Calculated properties

Crystal  Space group  System  Functional  Remark  Result  experiment
olivine-type Mg$_2$SiS$_4$  -  S vacancy defect (Vac$_{S}$), Wyckoff 8d, x = 0.17, y = 0.52, z = 0.25  r²SCAN with HSE06 band edges  further charges may be stable  zero phonon line (electron capture at charge +1) 2.30 eV; mean phonon energy (electron capture at charge +1) 40 meV  -
tetragonal Sr$_2$ZnBi$_5$  I4mm  -  r²SCAN+rVV10  -  field gradient Vzz (Sr) 1.62 ×10²¹ V/m²; field gradient's asymmetry (Sr) 0.49; quadrupole coupling size (Sr) 11.9 MHz; highest NQR line (Sr) 1.95 MHz; field gradient Vzz (Zn) 5.08 ×10²¹ V/m²; field gradient's asymmetry (Zn) 0.00  -
tetragonal Al$_2$Sn(BO$_3$)$_2$F$_2$  I4$_1$/amd  -  DFT-r2SCAN  -  rms displacement at 298 K (O, c) 0.092 Å; rms displacement at 298 K (O, perpendicular to c) 0.082 Å; rms displacement at 298 K (F, c) 0.093 Å; rms displacement at 298 K (F, perpendicular to c) 0.090 Å  -
monoclinic Ba$_6$SSe$_3$Te$_2$  C2/m  biaxially strained by -2.4% in the (100) plane  DFT-HSE06  -  longest distance from Ba to its first shell of neighbours 3.487 Å; strain normal to the (100) plane 0.838 %  -
β-HfMo$_2$O$_8$  -  H at an interstitial site (H$_{i}$), in the growth environment that most promotes this defect  r²SCAN with HSE06 band edges  -  formation energy with Fermi level at valence band top (charge +1) -2.43 eV; formation energy with Fermi level at valence band top (charge 0) 0.86 eV  -
cubic RhSbS  P2$_1$3  -  a thermal average over PBEsol's bands (fitted to HSE06's, with spin-orbit coupling)  -  electrons' conductivity mass on HSE06's bands 2.109 mₑ; holes' conductivity mass on HSE06's bands 0.404 mₑ  -
monoclinic Sr$_3$Ga$_2$P$_4$  C2/c  -  DFT-r2SCAN  -  volume 25.0 Å³/atom  -
Ni6OF11  Amm2  -  r²SCAN+U  -  bulk over shear modulus 2.88; longitudinal sound speed 6.13 km/s; transverse sound speed 2.99 km/s; mean sound speed 3.35 km/s; Debye temperature 448 K; minimum lattice thermal conductivity 1.4 W/(m K)  -
Ir4PdGa5  P4/mmm  -  DFT-r2SCAN  -  unscreened plasma energy of free electrons 5.57 eV; least unscreened plasma energy over polarisations 5.33 eV; lowest plasmon 20.24 eV; plasmonic quality −ε1/ε2 at 633 nm 0.03; sunlight absorbed by an opaque piece 42 %; daylight through a 10 nm film 34 %  -
NiCr2O4  Ima2  -  r²SCAN+U  -  hole mass (along a) 1.9 m_e; hole mass (along c) 2.5 m_e; hole mass (along b) 15 m_e  -
Mg5Rh4Bi  P4/mmm  -  DFT-r2SCAN  -  field gradient Vzz (Bi) -8.86 ×10²¹ V/m²; field gradient's asymmetry (Bi) 0.00; quadrupole coupling size (Bi) 90.4 MHz; highest NQR line (Bi) 15.1 MHz  -
GdCu2Zn3  P6/mmm  -  DFT-r2SCAN  -  nearest neighbours (Cu–Zn) 2.55 Å; nearest neighbours (Gd–Cu) 2.97 Å  -
monoclinic In$_2$Al$_2$N$_3$As  Cm  cell parameters taken from In$_2$Al$_2$N$_3$P  PET-MAD-S 1.6 (machine-learned potential)  -  lowest optical phonon at the zone centre (negative if imaginary) 85.02 cm⁻¹  -
rhombohedral K$_4$HgP$_2$  R-3m  -  r²SCAN+rVV10  without LO-TO splitting  top optical phonon 335 cm-1  highest zone-centre phonon = 341 cm⁻¹ (powder, far-infrared absorption)
orthorhombic SrCaAuZn  Amm2  -  DFT-r2SCAN  -  field gradient Vzz (Sr) -2.56 ×10²¹ V/m²; field gradient's asymmetry (Sr) 0.50; quadrupole coupling size (Sr) 18.9 MHz; highest NQR line (Sr) 3.08 MHz; field gradient Vzz (Ca) -0.86 ×10²¹ V/m²; field gradient's asymmetry (Ca) 0.46  -
Ir4Sb4Se3S  R3  -  DFT-HSE06  -  volume 19.4 Å³/atom  -
tetragonal WFe$_{14}$Al  P4/mmm  -  DFT-r2SCAN  -  calculated band gap 0.00 eV  -
orthorhombic CaO$_2$  Immm  under 2.5 GPa pressure  HSEsol  -  calculated band gap 3.95 eV  -
tetragonal ZnNi(CN)$_4$  P4$_2$/mcm  electron transport  HSE06 + SOC  -  Seebeck coefficient at 300 K (doping 1e+18 per cm³) -683 μV/K; Seebeck coefficient at 300 K (doping 1e+19 per cm³) -485 μV/K; Seebeck coefficient at 300 K (doping 1e+20 per cm³) -288 μV/K; Seebeck coefficient at 300 K (doping 1e+21 per cm³) -101 μV/K  -
tetragonal Hf$_2$In$_3$  P4/m  -  DFT-r2SCAN  -  elastic constant (C16) -7.0 GPa  -
Mg4Al5  P63/mmc  -  DFT-r2SCAN  -  interband ε2 (3 eV) 11; interband ε2 (5 eV) 1.7  -
orthorhombic Ca$_2$GeS$_3$  Immm  -  r²SCAN + SOC  -  valence spin splitting 0.00 meV; valence spin splitting coefficient α 0.00 eV Å; conduction spin splitting 0.00 meV; conduction spin splitting coefficient α 0.00 eV Å  -
MgP4  P21/c  at 600 K  DFT-r2SCAN  -  frequency below which heat is carried (50%) 72 cm-1; frequency below which heat is carried (90%) 216 cm-1  -
orthorhombic AlAsTe  Pca2$_1$  absolute temperature 600 K  DFT-r2SCAN  -  frequency below which heat is carried in 100 nm grains (50%) 66 cm-1; frequency below which heat is carried in 100 nm grains (90%) 104 cm-1  -